RhPd2AuBe2(001) in P4/mmm, #123 was studied in learned potential, on a structure that it relaxed and DFT didn't, where its E_ads(N) from an ML potential on its own relaxed geometry without DFT relaxation equals 1.14 eV, its E_ads(O) from an ML potential on its own relaxed geometry without DFT relaxation equals 1.58 eV and its E_ads(N) − E_ads(O) from an MLIP (MLIP-relaxed structure, no DFT relaxation) equals -0.44 eV.
kesterite-type Ag2ZnGeSe4 was studied in DD-RSH-CAM with spin-orbit coupling, where its computed energy gap equals 1.6 eV.
Within r2SCAN+rVV10, LaCBr in C2/m, #12 is found to have an energy of exfoliation of 12.9 meV Å⁻².
As measured, InOF (Fddd) has a density of 6.6 g/cm³. Within PBE, InOF in Fddd is found to have a crystallographic density Dx of 6.30 g/cc, an energy above the lowest-energy combination of other phases of -8 meV per atom and an E_coh per atom of 4.18 eV/atom.
A two-dimensional (2D) nanosheet of AgBiAsCl in R3m, #160 (2 layers) was studied in PET-MAD-S 1.6+D3(BJ) (machine-learned potential), where its cleavage energy equals 0.8 J m⁻².
matlockite-type BiOI was studied in HSE06+D3, where its total magnetic moment per atom equals 0.0 μB per atom.
Ti2Ag in I4/mmm (+3% biaxial strain in the (001) plane, other dimensions held) was studied in PBEsol, where its average distance from each atom to its closest neighbor equals 2.851 angstrom, its minimum distance from Ti to its nearest neighbors equals 2.811 angstrom and its maximum distance from Ti to its first-shell neighbors equals 2.987 angstrom.
Measurements on BeS (F-43m) find a band gap of 5.5 eV. Within PBEsol, B3 BeS is found to have a computed energy gap of 2.9 eV.
Sc2Zr3Bi3 in P63/mcm, #193 was studied in PBE, where its total magnetic moment per atom equals 0.0 μB per atom.
Within r2SCAN+rVV10, PdPtAuH in I4mm is found to have a crystallographic density Dx of 16.62 g/cc, an energy above the lowest-energy combination of other phases of 54 meV per atom, an E_coh per atom of 4.20 eV/atom and an electronic density of states at the Fermi level N(EF) of 0.32 per eV per atom.
A two-dimensional (2D) nanosheet of CdI2-type SnSe2 (2 layers) was studied in PBE+D3(BJ), where its cleavage energy equals 0.4 J m⁻².
CsCaFeTe3 in Cmcm, #63 was studied in HSE06, where its computed direct gap Eg^dir equals 1.73 eV.
In experiments on SrNb2O6 (P21/c), the band gap is 4.18 eV (powder, UV-vis diffuse reflectance absorption edge). SrNb2O6 in P-3, #147 was studied in HSE06, where its computed direct gap Eg^dir equals 5.48 eV.
Experimentally, SnP (I4mm) has a = 3.831, c = 5.963 Å and a density of 5.68 g/cm³ (GeP type, tetragonal, high-pressure phase quenched to ambient, powder X-ray diffraction). Within PBEsol, tetragonal SnP is found to have an a of 3.820 angstrom, a c lattice constant of 5.936 angstrom, a crystallographic density Dx of 5.739 g/cc and an average distance from each atom to its closest neighbor of 2.612 angstrom.
In the lab, Co0.5Ni0.5 (alloy, Fm-3m) shows a saturation moment per atom of 1.14 μB. In the lab, CoNi (alloy, Fm-3m) shows an ordered moment of 1.8 μB (for Co, neutron diffuse scattering). CoNi in R-3m, #166 was studied in r2SCAN, where its maximum local magnetic moment equals 1.97 Bohr magnetons, its magnetisation μ0M equals 1.41 T, its absolute DOS spin polarization at EF equals 74 % and its lowest energy among non-FM spin configurations, referenced to FM equals 94 meV per magnetic atom.
beryllium-doped GaSb with a dopant concentration of 10^19.72 cm⁻³, grown at 500 °C and anion share 0.8 was studied in VASP (PBEsol) (remark: in holes, at the solubility limit), where its common logarithm of the doping limit per cubic centimetre equals 20.32.
zinc-blende CdS in F-43m (+2% biaxial strain in the (111) plane, other dimensions held) was studied in revPBE+D3(BJ), where its strain energy Es equals 7.409 meV per atom and its half-trace of the in-plane stress tensor (compression negative) equals 2.501 GPa.
Within PBEsol+DMFT at 600 K with a fixed double counting, paramagnetic, KNi2TeS in I4mm, #107 (double counting: fixed, kelvin: 600) is found to have a charge gap of the paramagnetic DMFT solution of 0.0 eV, a m*/m_band (DMFT) of 1.9, an electronic specific heat coefficient γ per formula unit from dynamical mean-field theory of 28.0 mJ/(mol K²), a largest long-time local moment (z component, paramagnetic DMFT) of 0.3 Bohr magnetons and a largest single-axis instantaneous local moment from dynamical mean-field theory of 1.04 Bohr magnetons.
Th2FeAl4Ge2 in I4/mmm, #139 was studied in r2SCAN, where its total magnetic moment per atom equals 0.0 μB per atom.
Within PBE, PrB2 in P6/mmm, #191 is found to have a bulk modulus K of 134 GPa.
Sc2Zr3Si4 in P21/c was studied in r2SCAN, where its computed energy gap equals 0.0 eV.
Be6B2C3 in P-3m1, #164 was studied in r2SCAN, where its crystallographic density Dx equals 2.52 g/cc, its E_coh per atom equals 5.37 eV/atom and its electronic density of states at the Fermi level N(EF) equals 0.018 per eV per atom.
In_Ga in GaSb (1 in 16) was studied in PBE, where its a equals 6.246 angstrom, its mean dopant–neighbour distance over the 4 closest atoms equals 2.832 angstrom and its atomic volume change ΔΩ/Ω0 equals 1.260 %.
Within HSE06, Cs2AuAs in Cmcm, #63 is found to have a computed energy gap of 1.5 eV.